Q: What does r²SCAN give for Sr₂PdPt₂ (space group C2/c)?
A: The volume-normalised absorption cross-section of a small spherical particle in water over 400–700 nm is 19 μm²/μm³ and the volume-normalised absorption cross-section of a small spherical particle in water over 700–1350 nm is 6.9 μm²/μm³.

Task: estimate the r²SCAN result for MoO3 (space group P63) (remark: without LO-TO splitting).
Answer: highest Γ-point phonon frequency 986 cm^-1
Experiment gives MoO3 (orthorhombic alpha, Pnma) a highest zone-centre phonon of 994 cm⁻¹ (powder, micro-Raman).